Calculated properties

MnP2O7 (Pa-3) by r2SCAN+U => maximum local moment m_max 2.53 μB, magnetic polarization J 0.29 T
ordered InAs₀.₇₅Sb₀.₂₅ (I4̄2m, No. 121) by PET-OMAD-S (machine-learned potential) => elastic stiffness coefficient c44 33.16 GPa, ν (Hill average) 0.293, Vickers hardness predicted by an empirical model 3.691 GPa, aggregate compressional wave velocity V_P 3.852 km/s, isotropic aggregate V_S 2.085 km/s, elastic-constant Debye temperature T_D 223.6 K
HfTaTc (P4/nmm, No. 129) by DFT-r2SCAN (remark: the magnetic order is undecided) => magnetic moment 0.00 μB per atom
KNa₂Ag₂Cl₅ (I4/mmm, No. 139) by DFT-PBEsol (remark: without LO-TO splitting) => maximum zone-center phonon frequency (no LO-TO splitting) 258 1/cm
CsCoO2 (I-42d), transition: Néel by r2SCAN linear response, Monte Carlo => AFM transition temperature T_N from linear-response J_ij 540 K; vs measured: CsCoO2 (Cmce): Néel temperature = 423.7 K (by muon-spin relaxation)
rocksalt PbSe (Fm3̄m, No. 225) by DFT (LDA) => VRH shear modulus G 31.56 GPa, E_Hill 80.07 GPa, elastic stiffness coefficient c11 147.7 GPa, elastic stiffness coefficient c12 12.63 GPa, elastic stiffness coefficient c44 17.91 GPa, ν (Hill average) 0.269; vs measured: shear modulus = 25.3 GPa (300 K, ultrasonic pulse-echo), Young's modulus = 64.8 GPa, C11 = 123.7 GPa (rock salt, 298 K), C12 = 19.7 GPa (rock salt, 77.4 K), C44 = 16 GPa (cubic), Poisson's ratio = 0.28
PdGeS₃ (C2/m, No. 12) by r2SCAN+rVV10 => static ε_r 8.2
Cs₂SnO₃ (Cmcm, No. 63) by r2SCAN, of the electrons alone, at long wavelengths => n 1.826, Δn 0.063
TaSi2 (I4/mmm) by DFT (LDA) => electronic DOS in a window of about ±0.2 eV centered on the Fermi energy 0.275 states/eV per atom, average band velocity magnitude at E_F 7.634 10⁵ m/s
Sn2TeSSe2 (P2/m), sheet, 1 layer by PBE+D3(BJ) => cleavage energy E_cl 0.37 J m⁻²
CsCl-type RuGa, -1% biaxial strain in the (110) plane by PET-MAD-S 1.6 (machine-learned potential) => energy relative to the unstrained structure 2.635 meV atom⁻¹, direction-averaged in-plane stress σ_ip (positive for tension) -3.250 GPa
AuTeI (P2₁/c, No. 14) by r2SCAN+rVV10 => DOS effective mass of electrons m_de 0.69 mₑ, electron effective mass in the lightest direction 0.30 mₑ, electron effective mass in the heaviest direction 1.74 mₑ, splitting between the lowest and next conduction bands at the conduction band minimum 0.39 eV, DOS effective mass m_d* for holes 4.68 mₑ, hole effective mass in the lightest direction 0.64 mₑ
Ba₂MnTiO₆ (R3m, No. 160) by r2SCAN+U => cell volume per atom 13.1 Å³/atom
Li₅SeS₂ (P3m1, No. 156) by DFT-r2SCAN => cell volume per atom 16.8 Å³/atom
ordered ZnSe₀.₅S₀.₅ (P4̄m2, No. 115) by PET-OMAD-S (machine-learned potential) => VRH shear modulus G 30.75 GPa, E_Hill 80.37 GPa, max. Γ phonon freq. (computed cell) 299.3 1/cm, mixing enthalpy with respect to F4̄3m ZnSe and F4̄3m ZnS 8.936 meV atom⁻¹, ν (Hill average) 0.307, aggregate compressional wave velocity V_P 4.775 km/s
β-Si₃N₄, (0001) face, 4.4 Å film by DFT-PBE => conduction band minimum below the vacuum level 4.53 eV; vs measured: Si3N4 (amorphous): surface electron affinity = 2.1 eV
Sb6STe8 (C2/m) by PBE+D3(BJ) => cell volume per atom 30.6 Å³/atom
UO₃ (Cmmm, No. 65) by r2SCAN+rVV10 => crystal density 6.18 g/cm^3, energy above the convex hull of competing phases 103 meV atom⁻¹, cohesive energy of the solid 6.78 eV/atom; vs measured: UO3 (γ, monoclinic): density = 8.01 g/cm³
NaLiSO4 (Cc) by DFT-HSE06 => formation energy per atom -1.92 eV/atom
CsTaF₆ (R3̄, No. 148) by HSE06, on the structure from r2SCAN+rVV10, of the electrons alone, at long wavelengths => HSE06 refractive index 1.469, HSE06 birefringence 0.019
Co4I3Br9 (P1) by r2SCAN+rVV10 => crystal density 4.69 g/cm^3, energy above the convex hull of competing phases 24 meV atom⁻¹, cohesive energy of the solid 2.79 eV/atom
NbCu₂Ga₅ (I4/mmm, No. 139) by DFT-r2SCAN => formation energy per atom -0.11 eV/atom
MnB2S4 (I-4) by DFT-r2SCAN => maximum local moment m_max 4.23 μB, magnetic polarization J 0.00 T, energy gain of the FM state over the most stable alternative spin configuration -38 meV per magnetic atom
Cr₅Se₅S₂Cl (Cm, No. 8) by DFT-r2SCAN => maximum local moment m_max 2.97 μB, magnetic polarization J 0.67 T, absolute spin polarisation at the Fermi level 100 %, energy gain of the FM state over the most stable alternative spin configuration 4.1 meV per magnetic atom